{"formula": "lithium chromium uranium sulfide Li4CrU3S8", "sg": "C2/m, #12", "xc": "r²SCAN", "site moments (Cr) [μB]": 3.52}
{"formula": "CaNiP2O7", "sg": "P-1", "case": "(001) surface, ending in half a plane of O over half a plane of O and Ca", "xc": "r2SCAN+U", "surface energy [J/m²]": 0.59}
{"formula": "Fm-3m Pt(100) on P-43m Cu3TaS4(100)", "xc": "r2SCAN+rVV10", "shortest distance across [Å]": 2.27}
{"formula": "lithium palladium protactinium sulfide LiPdPaS3", "sg": "Cmcm, #63", "xc": "r2SCAN+rVV10", "exfoliation energy without relaxing the layer [meV/Å²]": 60.9, "layer spacing in the crystal [Å]": 6.09, "shortest contact between layers [Å]": 3.12}
{"formula": "ordered Sn0.5Ge0.5", "sg": "Pmna, #53", "xc": "r²SCAN", "lowest optical phonon at the zone centre (negative if imaginary) [cm⁻¹]": 38.42}
{"formula": "Sb2SeSTe", "sg": "Cc", "xc": "vdW-DF3-opt1", "calculated band gap [eV]": 0.46}
{"formula": "lithium peroxide (LiO)", "sg": "P42/mnm, #136", "xc": "DFT-LDA", "volume [Å³ per atom]": 9.2, "experiment": "LiO (P63/mmc): volume = 8.37 Å³/atom (diffraction)"}
{"formula": "scandium indium sulfide Sc3InS6", "sg": "R3, #146", "case": "at T = 300 K", "xc": "r²SCAN", "lattice thermal conductivity within one 100 nm grain (a) [W/(m K)]": 1.8, "lattice thermal conductivity within one 100 nm grain (b) [W/(m K)]": 1.8, "lattice thermal conductivity within one 100 nm grain (c) [W/(m K)]": 2.0}
{"formula": "titanium platinum silicide TiPtSi", "sg": "Pnma, #62", "xc": "r2SCAN with spin–orbit coupling", "remark": "The undoped crystal's own electrons and holes change the coefficient by 10 μV/K or more up to 10²¹ per cm³ at 300 K, up to 10²¹ at 600 K and up to 10²¹ at 900 K, and the second set's often at heavier doping and lower temperature too. Those values hang on the overlap, and on giving electrons and holes the same relaxation time. HSE06 gives these bands no gap", "undoped Seebeck coefficient with scattering by density of states (300 K) [μV/K]": -31, "undoped Seebeck coefficient with scattering by density of states (600 K) [μV/K]": -34, "undoped Seebeck coefficient with scattering by density of states (900 K) [μV/K]": -25}
{"formula": "barium strontium vanadium fluoride BaSr2VF8", "sg": "P2/m, #10", "xc": "r2SCAN+U", "largest spin moment within a sphere [μB]": 2.31}
{"formula": "AlAs0.125P0.375Sb0.5/Zn0.875Cd0.125S0.5Te0.5 on InP(110)", "xc": "HSE06 with spin–orbit coupling", "hole barrier from the first layer into the second [eV]": 0.473, "calculated first layer's gap [eV]": 1.490, "calculated second layer's gap [eV]": 1.783}
{"formula": "Fm-3m SrS(100)/Fm-3m CaSe(100) heterojunction", "xc": "r2SCAN+rVV10 with HSE06 band edges", "valence offset (film less substrate) [eV]": -0.745, "conduction offset (film less substrate) [eV]": -0.175}
{"formula": "CsCl-type LuMg", "xc": "r²SCAN", "bulk modulus [GPa]": 48}
{"formula": "Sc2PBi", "sg": "P63/mmc, #194", "case": "external pressure of 0.5 GPa", "xc": "r²SCAN", "lowest optical phonon at the zone centre (negative if imaginary) [cm⁻¹]": 59.11}
{"formula": "Fd-3m ZrW2(111) on P-3m1 Ge2Sb2Te5(0001)", "xc": "r2SCAN+rVV10", "remark": "this method failed a lab check: work of separation", "work of separation [J/m²]": 2.83}
{"formula": "magnesium cyanamide (MgCN2)", "sg": "R-3m, #166", "xc": "r²SCAN", "lattice thermal conductivity along a at 300 K by the Boltzmann equation in r2SCAN [W/(m K)]": 22.89, "lattice thermal conductivity along b at 300 K by the Boltzmann equation in r2SCAN [W/(m K)]": 22.89, "lattice thermal conductivity along c at 300 K by the Boltzmann equation in r2SCAN [W/(m K)]": 26.77, "free path beyond which half of the heat is carried at 300 K by the Boltzmann equation in r2SCAN [nm]": 21.4, "mean lattice thermal conductivity with one isotope of each element at 300 K by the Boltzmann equation in r2SCAN [W/(m K)]": 25.09, "share of the heat-carrying phonons' scattering that is by four-phonon collisions at 300 K by the Boltzmann equation in r2SCAN [%]": 28.8}